First-principles data

Within DFT-r2SCAN, Hf4PtSi5 (C2/m) is found to have a volume of 16.3 Å³/atom.

LaPt2Al4 (Pnma) was studied in DFT-r2SCAN, where its formation energy equals -1.05 eV/atom.

Cu1 La1 Si3 (I4mm, no. 107) was studied in DFT-HSE06, where its theoretical band gap equals 0.00 eV.

Within DFT-r2SCAN, C8 K5 N8 Nb1 (I-4, no. 82) is found to have an electron density of states mass of 4.4 m_e, an effective density of conduction states at 300 K of 2.3e+20 per cm³, a distance to the next conduction band of 0.23 eV, a hole mass of 6.1 m_e, a hole density of states mass of 9.7 m_e and an effective density of valence states at 300 K of 7.6e+20 per cm³.

Within MACE-MPA-0 (machine-learned potential), Ag6 Hg1 In1 Mg4 (P2/m, no. 10) (1 + 1 superlattice) is found to have a formation energy of -0.17 eV/atom.

A two-dimensional (2D) nanosheet of ordered GeSe0.5Te0.5 was studied in N12-SX (remark: doubtful: it relaxed to a cell whose proportions differ from the given one's by over 8%), where its theoretical band gap equals 1.28 eV.

Al1 Cs2 H6 Na1 (Fm-3m, no. 225) was studied in DFT-r2SCAN, where its nearest neighbours (Al–H) equals 1.79 Å, its nearest neighbours (Na–H) equals 2.51 Å and its nearest neighbours (Cs–H) equals 3.06 Å.

Co1 Te4 Ti2 (C2/m, no. 12) was studied in r²SCAN+DMFT at 600 K with no U on the anions and a fixed double counting, paramagnetic, from the conductivity under 0.5 eV, where its plasma energy of the conductivity under 0.5 eV by DMFT equals 2.38 eV.

Within r²SCAN+rVV10, neutral Si_Cu in Cu2 Sc1 Si1 (Cmcm, no. 63) (32-atom cell) is found to have a density of states within about 0.4 eV of the Fermi level of 0.307 states/eV per atom.

Within r²SCAN+rVV10, the Be1 I4 Li2 (101) surface (I-42m, no. 121) is found to have a surface ionization energy of 6.62 eV.

Within DFT-r2SCAN, Zn3Cu in contact with amorphous SiO2 (remark: a learned potential made the glass) is found to have an effective work function of 4.072 eV, a work function of the parted electrode of 4.346 eV and a unrelaxed work of separation of 0.131 J/m².

Within DFT-r2SCAN, Cr1 Ir4 Ru1 (C2/m, no. 12) is found to have a states at Fermi level with spin-orbit coupling of 0.88 per eV per atom and a cohesive energy with spin-orbit coupling of 5.97 eV/atom.

In experiments on unstrained PbO2 (P42/mnm), the volume is 13.88 Å³/atom (diffraction). Within DFT-r2SCAN, pyrite-type PbO2 (-1% biaxial strain in the (001) plane) is found to have a volume of 12.8 Å³/atom.

Within HSE06+SOC, holes in SbSiSe3 (R-3) is found to have a Seebeck coefficient at 300 K (doping 1e+18 per cm³) of 464 μV/K, a Seebeck coefficient at 300 K (doping 1e+19 per cm³) of 269 μV/K, a Seebeck coefficient at 300 K (doping 1e+20 per cm³) of 104 μV/K and a Seebeck coefficient at 300 K (doping 1e+21 per cm³) of 31 μV/K.

Within DFT-r2SCAN, Al3 As2 Sb1 (P3m1, no. 156) (at 1 GPa) is found to have a change in volume of -1.430 %.

Within r²SCAN+SOC, holes in As2 Ni1 Zr2 (P6_3/mmc, no. 194) (remark: The undoped crystal's own electrons and holes change the coefficient by 10 μV/K or more up to 10²¹ per cm³ at 300 K, up to 10²¹ at 600 K and up to 10²¹ at 900 K, and the second set's often at heavier doping and lower temperature too. Those values, of which some even have their sign reversed, hang on the overlap, and on giving electrons and holes the same relaxation time. r2SCAN can close a real gap. HSE06 gives these bands no gap) is found to have a Seebeck coefficient at 600 K (doping 1e+18 per cm³) of -31 μV/K, a Seebeck coefficient at 600 K (doping 1e+19 per cm³) of -31 μV/K and a Seebeck coefficient at 600 K (doping 1e+20 per cm³) of -29 μV/K.

Within r²SCAN+rVV10, In1 Sb1 Se1 Sn1 (R3m, no. 160) is found to have a field gradient Vzz (Sb) of -10.8 ×10²¹ V/m², a field gradient's asymmetry (Sb) of 0.00, a quadrupole coupling size (Sb) of 142 MHz, a highest NQR line (Sb) of 42.5 MHz, a field gradient Vzz (Se) of -2.29 ×10²¹ V/m² and a field gradient's asymmetry (Se) of 0.00.

Within DFT-HSE06, ScSb2O4Cl (P4/mmm) is found to have a theoretical band gap of 1.91 eV.

Al2 Ca1 P4 Sr2 (C2/m, no. 12) (at 600 K) was studied in DFT-r2SCAN, where its lattice thermal conductivity equals 1.9 W/(m K), its isotopically pure lattice thermal conductivity equals 1.9 W/(m K), its lattice thermal conductivity in 100 nm grains equals 1.6 W/(m K), its lattice thermal diffusivity equals 1.1 mm²/s, its isochoric heat capacity equals 1.72 MJ/(m³ K) and its heat capacity weighted anharmonic linewidth percent of frequency equals 3.2.

Within rSCAN, C1 Ge4 Si1 Sn2 (Fmm2, no. 42) is found to have a density of states within about 0.4 eV of the Fermi level of 0.058 states/eV per atom.

Within r²SCAN on a learned potential's paths, Ni migration by the interstitial mechanism in Ni7ZnAs2 (I4/mmm) (path: the easiest) is found to have a migration barrier of 0.69 eV.

Fe1 Ga2 Sc6 (P-62m, no. 189) was studied in DFT-r2SCAN (remark: metallic, and in good metals electrons carry most of the heat), where its bulk over shear modulus equals 1.73, its longitudinal sound speed equals 5.58 km/s, its transverse sound speed equals 3.19 km/s, its mean sound speed equals 3.54 km/s, its Debye temperature equals 385 K and its minimum lattice thermal conductivity equals 0.89 W/(m K).

LiZnSb (F-43m) was studied in DFT-r2SCAN (remark: signs depend on the cell's orientation), where its piezoelectric strain coefficient (d14) equals 18.7 pC/N.

Within DFT-r2SCAN, As12 Os4 Th1 (Im-3, no. 204) is found to have a shear modulus of 104 GPa, a Young's modulus of 254 GPa, a Poisson ratio of 0.22, a density of 10 g/cm³, a hydrostatic bulk modulus of 149 GPa and a universal anisotropy index of 0.07.

Within DFT-r2SCAN, Ca4 Ge1 N4 (P-1, no. 2) is found to have a gap slope with pressure of 26.3 meV/GPa, a theoretical gap slope with log volume of -2.50 eV, a theoretical least direct gap slope with log volume of -2.18 eV and a hydrostatic bulk modulus of 95.3 GPa.

Nb1 Si1 Zr1 (Ima2, no. 46) was studied in PET-MAD-S 1.6 (machine-learned potential), where its shear modulus (Hill average) equals 92.97 GPa, its Young's modulus (Hill average) equals 227.9 GPa, its Poisson's ratio (Hill average) equals 0.226, its longitudinal speed of sound in a polycrystal equals 6.298 km/s, its transverse speed of sound in a polycrystal equals 3.748 km/s and its elastic Debye temperature equals 473.6 K.

In1 K1 Se2 (P-3m1, no. 164) was studied in optB88-vdW (remark: without LO-TO splitting), where its highest zone-center phonon frequency equals 189 cm-1.

B3 Mo1 Ni1 W2 (Cmcm, no. 63) was studied in DFT-r2SCAN, where its bulk modulus equals 342 GPa.

Interstitial O in Si2ON2 (Cmc21) was studied in DFT-HSE06, where its transition level above valence band (0/-2) equals 2.98 eV and its transition level below conduction band (0/-2) equals 3.61 eV.

La5RhGa2 (Pbam) was studied in DFT-r2SCAN, where its plasma frequency equals 1.89 eV, its rms Fermi velocity equals 2.16 ×10⁵ m/s, its resistivity times mean free path equals 31.6 ×10⁻¹⁶ Ω m², its lowest plasma frequency equals 1.79 eV, its highest plasma frequency equals 2.02 eV and its resistivity times mean free path along best axis equals 29.5 ×10⁻¹⁶ Ω m².

Within r²SCAN+rVV10, MgHgSe2 (P1) (at 300 K) is found to have a median speed (heat carriers along the worst direction) of 0.82 km/s and a median lifetime (heat carriers along the worst direction) of 8.7 ps.

the Co1 La1 Ni4 (100) surface (Cmmm, no. 65) was studied in DFT-r2SCAN, where its work function equals 3.68 eV.